compound & space group & system & theory & remark & result & experiment \\
\hline
Ni5CuSb2 & R-3m & R-3m order with 100% unlike pairs & DFT (r2SCAN) & - & cell parameter a 4.162 Å; lattice parameter c 20.47 Å; crystal density 9.743 g/cm³; average distance from each atom to its closest neighbor 2.536 Å & - \\
film of Si$_{2}$CN$_{4}$ (100) on MnF$_{2}$ (110) & - & - & r²SCAN+rVV10 & - & ideal work of separation 0.826 J/m^2; shortest nearest-neighbour distance across the interface 1.64 Å; interface dipole potential step ΔV -0.878 eV & - \\
NaPb2ScO6 & R3 & - & DFT (r2SCAN) & - & energy above hull (E$_{hull}$) 32 meV per atom; atomization energy per atom 4.59 eV atom⁻¹; crystal density 7.23 g/cm³; E$_{form}$ (SOC) -1.764 eV atom⁻¹ & - \\
In-Ge-Ga-O glass (cation ratio In:Ge:Ga = 53:28:19) & - & - & r²SCAN+rVV10 & a learned potential made the glass & specific heat capacity in the harmonic approximation at 100 K 0.181 J/(g K); specific heat capacity in the harmonic approximation at 150 K 0.264 J/(g K); specific heat capacity in the harmonic approximation at 200 K 0.328 J/(g K); specific heat capacity in the harmonic approximation at 250 K 0.376 J/(g K); specific heat capacity in the harmonic approximation at 300 K 0.412 J/(g K); specific heat capacity in the harmonic approximation at 400 K 0.459 J/(g K) & - \\
orthorhombic CaMg$_{2}$Au & #63 & - & DFT (r2SCAN) & - & shear elastic modulus 23.0 GPa; modulus of elasticity 59.3 GPa; Poisson coefficient 0.29; crystal density 4.97 g/cm³; bulk modulus B 46.4 GPa; elastic anisotropy (universal index) 0.81 & - \\
tetragonal Al$_{2}$SbAs & #115 & - & r²SCAN+rVV10 & without LO-TO splitting & highest phonon wavenumber at q = 0 (without LO–TO splitting) 367 cm⁻¹ & - \\
KLi2NpI6 & R3 & - & r²SCAN+rVV10 & - & in-plane (ab) hole effective mass 38 m₀; c-axis hole mass m$_{h}$,c 7.9 m₀ & - \\
monoclinic K$_{3}$AlSe$_{3}$ & #14 & - & r²SCAN+rVV10 & - & shear elastic modulus 8.6 GPa; modulus of elasticity 22.7 GPa; Poisson coefficient 0.32; crystal density 2.99 g/cm³; bulk modulus B 20.4 GPa; elastic anisotropy (universal index) 0.93 & - \\
TeSe & P1 & - & DFT (r2SCAN) & - & cell volume per atom 32 Å³ per atom & - \\
triclinic K$_{2}$MoBrCl$_{6}$ & #1 & - & r²SCAN+U+rVV10 & - & local magnetic moment on Mo 1.37 Bohr magnetons; local magnetic moment on Br -0.50 Bohr magnetons & - \\
orthorhombic Au$_{4}$BrCl$_{3}$ & #35 & - & r²SCAN + SOC & - & electronic band gap at the r2SCAN+SOC level 1.95 eV & - \\
Si5C & P2/m & Ga substituting for Si (site 3 of 5), 1 in 20 & hybrid DFT (HSE06) & doubtful: the cell isn't fully relaxed & electronic density of states near the Fermi level (within about 0.4 eV) 0.117 states/eV per atom & - \\
monoclinic PtSe$_{4}$ & #14 & - & HSE06 + SOC & - & Seebeck coefficient at zero doping and 300 K with 1/τ(E) ∝ DOS(E) -1 uV/K; Seebeck coefficient at zero doping and 600 K with 1/τ(E) ∝ DOS(E) 4 uV/K; Seebeck coefficient at zero doping and 900 K with 1/τ(E) ∝ DOS(E) 12 uV/K & - \\
ScIrSi & Pnma & - & DFT (r2SCAN) & - & EFG tensor eigenvalue V$_{zz}$ for Sc -1.87 ×10²¹ V/m²; η of the EFG at Sc 0.05; magnitude of the Sc quadrupole coupling constant 9.95 MHz; highest zero-field quadrupole resonance frequency of the Sc nuclei 2.13 MHz; EFG tensor eigenvalue V$_{zz}$ for Si 2.31 ×10²¹ V/m²; η of the EFG at Si 0.11 & - \\
tetragonal Rh$_{2}$Ir & #139 & - & DFT (r2SCAN) & - & average QTAIM atomic volume of Rh 13.5 Å3; average QTAIM atomic volume of Ir 14.7 Å3 & - \\
cubic HfTi$_{3}$N$_{4}$ & #221 & - & DFT (r2SCAN) & - & phonon cutoff frequency 729 cm⁻¹; first moment of the normalized phonon density of states 364 cm⁻¹; Debye temperature from the mean lattice vibrational frequency 697 K; widest phononic band gap 160 cm⁻¹; zero-point energy 67.6 meV per atom; c$_{v}$ at 298 K 0.402 J/(g K) & - \\
monoclinic Ag$_{2}$TiO$_{3}$ & #15 & electrons in the conduction band & HSE06 + SOC & - & maximum power factor per unit relaxation time (PF/τ) at 300 K 6.2 ×10¹⁰ W/(m K² s); maximum power factor per unit relaxation time (PF/τ) at 600 K 15 ×10¹⁰ W/(m K² s); maximum power factor per unit relaxation time (PF/τ) at 900 K 21 ×10¹⁰ W/(m K² s) & - \\
Zn2SeS & P3m1 & Se vacancy & r²SCAN with HSE06 band edges & - & E$_{ZPL}$ (hole capture, initial charge +1) 1.61 eV; Franck-Condon shift d$_{FC}$ for capture of a hole by a center of charge +1 1.18 eV; mean phonon energy of the q → q + 1 hole-capture transition with q = +1 14 meV; lower bound on the Huang–Rhys factor S for hole capture in charge state +1 82.5; classical barrier for nonradiative hole capture in charge state +1 0.04 eV & - \\
CsLi2Br3 & P-4m2 & - & SevenNet-0 (machine-learned potential) & without LO-TO splitting & highest phonon wavenumber at q = 0 (without LO–TO splitting) 316 cm⁻¹ & - \\
tetragonal Al$_{5}$PSb$_{4}$ & #82 & at 4.5 GPa & r²SCANh & - & calculated VBM–CBM gap 1.8 eV & - \\
monoclinic Mn$_{7}$Sb$_{2}$S$_{10}$ & #12 & - & r²SCAN+rVV10 & - & bulk modulus K 53 GPa & - \\
monoclinic Sr$_{3}$RuO$_{6}$ & #14 & - & DFT (r2SCAN) & - & shear elastic modulus 42 GPa & - \\
monoclinic Rh$_{6}$PdCu & #12 & +1.5% biaxial strain in the (001) plane & r²SCAN+SOC & - & electronic density of states near the Fermi level (within about 0.4 eV) 1.334 states/eV per atom & - \\
hexagonal CeAgCd & #189 & on the lattice of CeCuCd & DFT (PBEsol) & - & average distance from each atom to its closest neighbor 2.824 Å; average of the 9 shortest interatomic distances from the Ag site 2.885 Å & - \\
monoclinic Ca$_{3}$Zn$_{3}$Al & #12 & - & DFT (r2SCAN) & - & zinc 3d occupation number per atom 10; Zn 3d-band center vs. E$_{F}$ (occupied states) -7.36 eV; aluminum 3p occupation number per atom 3.3; Al 3p-band center vs. E$_{F}$ (occupied states) -2.19 eV & - \\
trigonal Mn$_{3}$I$_{7}$Br & #156 & - & r²SCAN+U+rVV10 & - & manganese 3d density of states at the Fermi energy per eV per manganese atom 0.28; iodine 5p density of states at the Fermi energy per eV per iodine atom 1.06; bromine 4p density of states at the Fermi energy per eV per bromine atom 0.17 & - \\
scheelite-type PrAsO$_{4}$ & - & - & hybrid DFT (HSE06) & 4f levels left out & calculated smallest direct band-gap energy E$_{g}$,dir 6.20 eV; calculated E$_{gap}$ with SO coupling 6.19 eV & - \\
Cu2V2O7 & P-1 & - & r²SCAN+U+rVV10 & - & bulk modulus K 36 GPa & bulk modulus 67 GPa (give or take 8, at room temperature, by x-ray diffraction under pressure, on a single crystal) \\
Fd-3m LaPt2(110) on P-62m CaP(10-10) & - & - & r²SCAN+rVV10 with HSE06 band edges & this method failed a lab check: a barrier's change between two metals on one substrate & n-type Schottky barrier height 0.59 eV; p-type Schottky barrier height 0.44 eV & - \\
tetragonal SrRh$_{2}$Sb$_{2}$ & #139 & - & DFT (r2SCAN) & - & (ρλ)_max (worst transport axis) 17.3 ×10⁻¹⁶ Ω m²; charge-current spin polarization P$_{j}$ 32 % & - \\
monoclinic Y$_{4}$PNS$_{2}$ & #10 & - & DFT (r2SCAN) & - & elastic stiffness C11 200 GPa; elastic stiffness C12 53.3 GPa; elastic stiffness C13 66.8 GPa; elastic stiffness C22 198 GPa; elastic stiffness C23 65.0 GPa; elastic stiffness C33 176 GPa & - \\
Na2Ni(PO4)F & P21/c & - & r²SCAN+U & - & nickel 3d occupation number per atom 8.2; VBM-referenced center of mass of the occupied Ni 3d partial DOS -2.37 eV; phosphorus 3p occupation number per atom 1.1; VBM-referenced center of mass of the occupied P 3p partial DOS -4.98 eV; oxygen 2p occupation number per atom 5.1; VBM-referenced center of mass of the occupied O 2p partial DOS -2.78 eV & - \\